Simulation summary

K₂OsO₂(OH)₄ in I4/mmm by r²SCAN+rVV10 -> ΔE_f -1.12 eV/atom
AuBe₂ in Fd3̄m by r²SCAN -> ΔE_f -0.12 eV/atom
Zr₃NbN₄ in Pm3̄m by GGA-PBEsol -> ΔE_f -1.73 eV/atom
NaAlSi₂ in I4̄2d by r²SCAN -> ΔE_f -0.01 eV/atom
Y₂(OH)₃F₃ in P6̄ by r²SCAN+rVV10 -> ΔE_f -3.03 eV/atom
SrBe2N2 in I4/mcm by HSE -> ΔE_f -1.10 eV/atom
B2 ScAg in Pm-3m by r²SCAN+rVV10 -> ΔE_f -0.26 eV/atom; vs observed: formation enthalpy -52.5 kJ/mol
SrAuSb in P6₃/mmc by r²SCAN+rVV10 -> ΔE_f -1.00 eV/atom
Ca₂ZnGa₂Si in P6̄m2 by r²SCAN -> ΔE_f -0.55 eV/atom
CdSb6S8I4 in P-1 by r²SCAN+rVV10 -> ΔE_f -0.41 eV/atom
POI2Br in P-1 by rev-vdW-DF2 -> ΔE_f -0.58 eV/atom
La₂YAlO₆ in R3̄ by SevenNet-0+D3(BJ) (machine-learned potential) -> ΔE_f -3.45 eV/atom
MoP₆ in P2/m by GGA-PBE -> ΔE_f -0.05 eV/atom
SrHg₃Pb in I4mm by r²SCAN -> ΔE_f -0.31 eV/atom
BaMgH₄ in Cmcm by r²SCAN -> ΔE_f -0.50 eV/atom
Rb₄Cr₃Cl₁₀ in C2 by r²SCAN+U+rVV10 -> ΔE_f -1.81 eV/atom